Computed values

PrOI(001) grown on GaAs(110), lattice match 2 was studied in r2SCAN+rVV10 with HSE06 band edges (remark: 4f levels left out), where its ΔEv (film relative to the substrate) equals -1.69 eV and its ΔEc (film relative to the substrate) equals 1.32 eV.

Within r2SCAN+U, Ca6PuO8 (Fm-3m) is found to have a Pu-projected spin moment magnitude from a calculation with spin-orbit coupling of 3.43 Bohr magnetons and a total spin moment M_spin with spin–orbit coupling (SOC) of 3.86 μB per formula unit.

Within r2SCAN+rVV10, Al5CuTe8 (C2, monoclinic) (temp. 300 K) is found to have a lattice thermal conductivity κL of 5.4 W/m-K, a κ_lat without phonon-isotope scattering of 5.6 W/m-K, a lattice thermal conductivity κL for 100 nm grains of 2.8 W/m-K, a phonon thermal diffusivity of 4.3 mm²/s, an isochoric heat capacity per unit volume of 1.28 MJ/(m³ K) and a heat-capacity-weighted relative anharmonic linewidth (% of phonon frequency) of 0.82.

Ni2InGa (P63/mmc) was studied in r²SCAN, where its modulus of elasticity in shear equals 69.5 GPa, its Young's modulus of elasticity equals 179 GPa, its lateral contraction ratio ν equals 0.29, its crystal density equals 8.81 g cm⁻³, its bulk modulus (K) equals 138 GPa and its universal anisotropic index equals 0.04.

BaInPdZn (R3m, rhombohedral) was studied in LDA, where its DOS near EF (about ±0.2 eV) equals 0.511 states/eV per atom and its mean Fermi speed equals 4.959 10⁵ m/s.

C2InSiTa4 (P-6m2, hexagonal) was studied in r²SCAN, where its average Bader volume of Ta equals 13.6 Å3, its average Bader volume of In equals 22.1 Å3, its average Bader volume of Si equals 17.7 Å3 and its average Bader volume of C equals 11.3 Å3.

Within r²SCAN, Li3Np2RhSe6 (C2/m, monoclinic) is found to have a valence-band effective DOS at room temperature of 8e+19 cm^-3, a splitting between the top valence band and the next same-spin band of 0.15 eV and an absolute VBM↑–VBM↓ separation of 1.07 eV.

Within PBEsol, orthorhombic lead zirconate (ε_biax = +3% in the (001) plane) is found to have a V/N of 14.7 A^3/atom. As measured, unstrained PbZrO3 (Pbam) has a volume of 14.25 Å³/atom (300 K, diffraction).

Na2O (Fm-3m) was studied in r²SCAN, where its V/N equals 13.8 A^3/atom. Measurements on it find a volume of 14.25 Å³/atom (diffraction).

Within r²SCAN, silicon at the oxygen position (Si_O) (3-fold site) in SrSnO3 (strontium stannate) (Imma, orthorhombic) (sublattice concentration 1/18) is found to have a substitution energy E_sub of 8.56 eV.

Within r2SCAN+rVV10 shifted to the HSE06 gap, Br6Cl2Ga2Ge (P-3, trigonal) is found to have a refractive index extrapolated to infinite wavelength of 1.97, a high-frequency relative permittivity of 3.89, a n(589 nm) of 2.06, a long-wavelength birefringence of 0.028, a birefringence Δn at 589 nm of 0.033 and an Abbe value of 15.

Within r2SCAN-L, TaMoRuRh5 (Pmm2) (on the lattice of TaMoRuCo5) is found to have a DOS near EF (about ±0.2 eV) of 0.459 states/eV per atom.

The (10-10) surface plane of TiAs (titanium arsenide) (P6_3/mmc, hexagonal) (outermost layer As (out of Ti2As), subsurface 2 Ti (out of Ti2As) and 2 As) was studied in r²SCAN, where its perpendicular relaxation of the outermost arsenic atoms away from the slab's central plane equals -0.12 angstrom.

Within HSE06, F2MgO6Se2 (P-3, trigonal) is found to have a calculated smallest valence-to-conduction band separation at the same k-point of 6.05 eV and a calculated band-gap energy (incl. SOC) of 5.91 eV.

copper aluminate spinel was studied in r²SCAN, where its avg. Bader charge (Cu) equals 1.21 e, its avg. Bader charge (Al) equals 2.58 e and its avg. Bader charge (O) equals -1.60 e.

Within r²SCAN, Ba3Ge16Rh4 (I4/mmm, tetragonal) is found to have a second-order elastic constant C11 of 124 GPa, a second-order elastic constant C12 of 71.1 GPa, a second-order elastic constant C13 of 67.6 GPa, a second-order elastic constant C33 of 114 GPa, a second-order elastic constant C44 of 19.2 GPa and a second-order elastic constant C66 of 39.0 GPa.

NbV4Mo3 (Pmmm) was studied in r²SCAN, where its hyperbolic spectral bandwidth Δ(ħω) equals 0.00 eV and its mean imaginary dielectric constant ε₂ due to interband transitions at wavelengths of 800 to 2500 nm equals 35.

Free carriers (electrons) in Cs2B12H12 (cesium dodecaborate) (Fm-3, cubic) was studied in r2SCAN + spin-orbit coupling, where its thermoelectric power at room temperature and a carrier density of 1e+18 cm⁻³ equals -419 μV K⁻¹, its thermoelectric power at room temperature and a carrier density of 1e+19 cm⁻³ equals -227 μV K⁻¹ and its thermoelectric power at room temperature and a carrier density of 1e+20 cm⁻³ equals -76 μV K⁻¹.

The (112) surface plane of Al3Fe3Mn2 (Immm, orthorhombic) was studied in r²SCAN, where its E_surf equals 1.93 J/m².

Within HSE06, LaIn (Cmcm) is found to have a lowest ω_opt(Γ) (< 0 if imaginary) of 54.40 1/cm.

Ag2As2BaCa (P-3m1, trigonal) (temp. 300 K) was studied in r2SCAN+rVV10, where its phonon frequency at which cumulative κ_lat reaches 50% of the total equals 47 1/cm and its phonon frequency at which cumulative κ_lat reaches 90% of the total equals 92 1/cm.

Ni4GaSi (Pmc21) was studied in r²SCAN, where its perceptual lightness L* equals 79, its CIELAB a* (+ red, − green) equals 0.00, its yellowness (b*) equals 9 and its CIE 1976 a,b chroma equals 9.

CrTiF6 (P-1) was studied in r2SCAN+U, where its bulk modulus divided by modulus of rigidity equals 0.87, its longitudinal sound velocity vL equals 4.76 km s⁻¹, its transverse sound velocity equals 3.20 km s⁻¹, its average sound velocity equals 3.50 km s⁻¹, its characteristic Debye temperature Θ equals 449 K and its glass limit of κ_lat equals 1.2 W/m-K.

DyPN2 (Pmmn) was studied in r2SCAN shifted to the HSE06 gap, where its index of refraction for a-polarized light (589 nm) equals 2.27, its refractive index along the b axis at 589 nm equals 2.72 and its nc(589 nm) equals 2.48.